DFT results

tetragonal VPO₅ (vanadyl phosphate) in P4/nmm, started as P4/nmm | PBEsol | computed E_gap 1.50 eV
KIn2TaSe4 in I-42m | HSE06 | computed E_gap 2.33 eV
orthorhombic CaHfN₂ in Imma, P-1 order | WC+SOC | computed E_gap 0.00 eV
hexagonal LaInBi₂ in P6/mmm, on the lattice of LaGaBi2 | BEEF-vdW | computed E_gap 0.00 eV
SrPd3O4 in Pm-3n | r2SCAN+rVV10 | computed E_gap 0.00 eV; vs lab value: band gap 0.22 eV (cubic NaPt3O4-type, ceramic, transport measurements)
orthorhombic Sm₂Te₃ (samarium(III) telluride) in Pnma | HSE06 (remark: 4f levels left out) | computed E_gap 0.38 eV; vs lab value: band gap 0.7 eV
RbCl2 in I4/mmm, +3% biaxial strain in the (110) plane, other dimensions held | LDA | computed E_gap 2.87 eV
tetragonal CuAu₂O₄ in I4₁/a | HSE06 | computed E_gap 2.21 eV
rhombohedral aluminum carbide in R3̄m, +3% uniaxial strain along [11-20] | RS-DDH | computed E_gap 1.71 eV; vs lab value: unstrained Al4C3 (R-3m): band gap 2.0 eV (approximate value)
monoclinic S (sulfur) in C2/c, +1.5% biaxial strain in the (100) plane, other dimensions held | TPSSh | computed E_gap 2.99 eV; vs lab value: unstrained S (Fddd): band gap 2.65 eV (298 K)
orthorhombic Bi₂GaTaO₇ in Imma | r²SCAN | computed E_gap 2.39 eV
hexagonal BaCeN₂ in P6₃/mmc | r²SCAN | computed E_gap 0.95 eV
orthorhombic AgSnTeSe₄ in Imma | HSE06 | computed E_gap 0.00 eV
rhombohedral AgV₂(PO₄)₃ in R3̄c | r2SCAN+U | computed E_gap 1.13 eV
MgHfNiZn in F-43m, (110) surface, 4.4 Å film | HSE06 | computed E_gap 0.00 eV
monoclinic Li₄MgSeO₆ in C2 | HSE06 | computed E_gap 4.68 eV
monoclinic TiGeN₂O in Cc | HSE06 | computed E_gap 4.00 eV
monoclinic Na₂CuFeO₄ in P2/m | HSE06 | computed E_gap 1.80 eV
tetragonal CuAgCdSnS₄ in I4̄ | vdW-DF-cx | computed E_gap 0.00 eV
monoclinic Ca₂BiMnO₆ in C2/m | HSE06 | computed E_gap 1.68 eV
monoclinic KNa₂POS₃ in Cm | vdW-DF3-opt1 | computed E_gap 3.00 eV
orthorhombic NaLi₂AgI₄ in Ama2 | HSEsol | computed E_gap 3.77 eV
BeCO3 in P4122 | HSE06 | computed E_gap 8.10 eV
monoclinic Sr₂Co₂O₅ in Cm | HSE06 | computed E_gap 3.42 eV
Zn2PbSnS4 in P2/m | PBEsol0 | computed E_gap 0.79 eV
tetragonal TaNi in P4/mmm | PBEsol | computed E_gap 0.00 eV
EuAs2O6 in P-31m | HSE06 | computed E_gap 0.89 eV
tetragonal Y₂MoO₂ in I4/mmm | HSE06 | computed E_gap 0.00 eV
CuGaAl in P42/mmc | r²SCAN | computed E_gap 0.00 eV
hexagonal DyCo(CN)₆ (dysprosium hexacyanocobaltate) in P6₃/mmc | HSE06 (remark: 4f levels left out) | computed E_gap 6.11 eV
triclinic C₁₂H₁₈Co₃N₄O₁₈ in P1̄ | HSE06 | computed E_gap 3.03 eV
orthorhombic Hg₃SeS₂ in Cmc2₁ | GW (G₀W₀@HSE06) | computed E_gap 0.32 eV